{"compound": "AgCrGeS3", "space_group": "Cmcm, No. 63", "method": "DFT-HSE06", "computed band gap Eg [eV]": 1.43}
{"compound": "Ca2Pt3Cu", "space_group": "R-3m", "method": "DFT-HSE06", "computed band gap Eg [eV]": 0.00}
{"compound": "Al2SeSCl2", "space_group": "Pm, No. 6", "system": "-2.4% uniaxial strain along [010]", "method": "QSGW", "computed band gap Eg [eV]": 6.09}
{"compound": "beta-AgVO3", "space_group": "Cm", "method": "GW (G₀W₀@r²SCAN)", "computed band gap Eg [eV]": 2.75}
{"compound": "skippenite (Bi2TeSe2)", "method": "HSE06+D3", "computed band gap Eg [eV]": 1.04, "measured": "Bi2TeSe2 (alloy, R-3m): band gap 0.25 eV (ARPES at 10-80 K)"}
{"compound": "PbZrO4", "space_group": "I4_1/a, No. 88", "method": "DD-r²SCANH with spin-orbit coupling", "computed band gap Eg [eV]": 3.39}
{"compound": "SrMn2F6", "space_group": "P-31m, No. 162", "method": "DFT-HSE06", "computed band gap Eg [eV]": 4.66}
{"compound": "Co2Ni", "space_group": "Pnma, No. 62", "method": "DFT-HSE06", "computed band gap Eg [eV]": 0.00}
{"compound": "ordered Mg0.8Zn0.2S0.6Se0.4", "space_group": "R3m, No. 160", "system": "-0.5% biaxial strain in the (0001) plane", "method": "SCAN0", "computed band gap Eg [eV]": 4.29}
{"compound": "Ag3CuBr6", "space_group": "P2_1/c, No. 14", "method": "DFT-HSE06", "computed band gap Eg [eV]": 0.00}
{"compound": "Mo2RuTe4", "space_group": "P-1", "method": "DFT-HSE06", "computed band gap Eg [eV]": 0.52}
{"compound": "δ-Al3Ni2", "space_group": "P-3m1, No. 164", "system": "+1.5% shear strain between [1-100] and [0001]", "method": "DFT-PBEsol", "computed band gap Eg [eV]": 0.00}
{"compound": "Pt(SO4)2", "space_group": "P2_1/c, No. 14", "method": "DFT-HSE06", "computed band gap Eg [eV]": 0.94}
{"compound": "Sr3GaSb3", "space_group": "P2_1/c, No. 14", "method": "DFT-HSE06", "computed band gap Eg [eV]": 0.79}
{"compound": "Y3NpS4", "space_group": "R-3m, No. 166", "method": "DFT-r2SCAN", "computed band gap Eg [eV]": 0.00}
{"compound": "BeMnPaO5", "space_group": "C2/c, No. 15", "method": "r²SCAN+U", "computed band gap Eg [eV]": 2.36}
{"compound": "Mg2Sc2Pd3Pt9", "space_group": "Cm, No. 8", "system": "Cm order with 42% unlike pairs", "method": "DFT-r2SCAN", "computed band gap Eg [eV]": 0.00}
{"compound": "Sr2Mg2GeSi", "space_group": "P-6m2", "method": "DFT-HSE06", "computed band gap Eg [eV]": 0.29}
{"compound": "CsNaSeCl6", "space_group": "P312, No. 149", "method": "DFT-HSE06", "computed band gap Eg [eV]": 3.93}
{"compound": "CaMgSiO4 olivine", "method": "DFT-HSE06", "computed band gap Eg [eV]": 6.52}
{"compound": "AlAsO4", "space_group": "Cmmm, No. 65", "method": "DFT-PBEsol", "computed band gap Eg [eV]": 1.47}
{"compound": "Ce6Am4O19", "space_group": "Cm, No. 8", "method": "DFT-r2SCAN", "computed band gap Eg [eV]": 0.00}
{"compound": "Cd4S3O", "space_group": "Cm, No. 8", "method": "DFT-HSE06", "computed band gap Eg [eV]": 1.33}
{"compound": "ordered Zr0.5Ti0.5NbN2", "space_group": "Pmm2, No. 25", "method": "DFT-HSE06", "computed band gap Eg [eV]": 0.00}